Computed values

Ba$_2$PtZrO$_6$ in Fm$\bar{3}$m by r2SCAN meta-GGA → energy above hull 0.0 meV/atom, cohesive energy 5.94 eV/atom, density 7.88 g/cm³, formation energy with spin-orbit coupling -2.697 eV/atom
C20H34N6NiO4 in P-1 by r²SCAN+rVV10 → energy above hull 131 meV/atom, cohesive energy 4.53 eV/atom, density 1.53 g/cm³
YNi4P3 in P4/mmm by r2SCAN meta-GGA → volume 13.1 Å³/atom
AgCS$_3$ in R$\bar{3}$c by DFT (PBEsol) → volume 18.3 Å³/atom
monoclinic hafnia in P2$_1$/c, defect pair of substitutional carbon on the oxygen site and substitutional tin on the hafnium site by HSE06 hybrid DFT (remark: the host may rearrange around C_O–Sn_Hf(+6); C_O–Sn_Hf(+6) may not be converged; the host may rearrange around C_O(+6); C_O(+6) may not be converged) → binding energy (positive if they attract) (C_O(+6) + Sn_Hf(0) → C_O–Sn_Hf(+6)) -0.45 eV
Y$_2$Sc$_2$Si$_2$O in I4/mmm by r2SCAN meta-GGA → field gradient Vzz (Si) -0.33 ×10²¹ V/m², field gradient's asymmetry (Si) 0.00, field gradient Vzz (O) 3.09 ×10²¹ V/m², field gradient's asymmetry (O) 0.00, quadrupole coupling size (O) 1.91 MHz, highest NQR line (O) 0.574 MHz
Mg$_2$Rh$_3$Bi(01$\bar{1}$2) slab in P$\bar{3}$m1 by r2SCAN meta-GGA → surface energy 1.21 J/m2
BaTaNbS$_6$ in P3 by r²SCAN+rVV10 → mean phonon frequency (Ba) 67 cm-1, mean phonon frequency (Ta) 109 cm-1, mean phonon frequency (Nb) 171 cm-1, mean phonon frequency (S) 242 cm-1
vertical HfS$_3$/Bi$_2$Te$_2$S heterostructure of monolayers by r²SCAN+rVV10 with HSE06 band edges (remark: this method failed a lab check: barrier for holes) → hole barrier from the lower sheet into the upper 0.908 eV
Fe$_{13}$Co$_3$ in P4/mmm by DFT (PBEsol) → elastic constant C13 157.1 GPa, elastic constant C33 302.4 GPa, elastic constant C44 132.9 GPa, largest spin moment on one atom 2.493 μB, Poisson's ratio (Hill average) 0.283, longitudinal speed of sound in a polycrystal 6.358 km/s
KFe$_2$I$_8$ in C2/m by r²SCAN+U+rVV10 → formation energy -0.41 eV/atom
K$_2$VTe$_3$O$_{12}$ in R$\bar{3}$m by r2SCAN meta-GGA → volume 14.1 Å³/atom
vertical WS$_2$/PtTe$_2$ heterostructure of monolayers by HSE06 with r²SCAN's spin-orbit shift → computed lower sheet's gap 0.646 eV, computed upper sheet's gap 2.04 eV
Ba2CuB2O6 in R-3m by r2SCAN meta-GGA → volume 12.4 Å³/atom [experiment: Ba2CuB2O6 (Pnma): volume = 14.30 Å³/atom (diffraction)]
B$_4$PAsSb$_2$ in Pmm2, at 12 GPa by DFT (PBEsol) → computed band gap 0.00 eV
LaCuZn$_2$(0 1 0) slab in Cmcm, terminated by La over 2 Zn by r2SCAN meta-GGA → surface energy 0.95 J/m2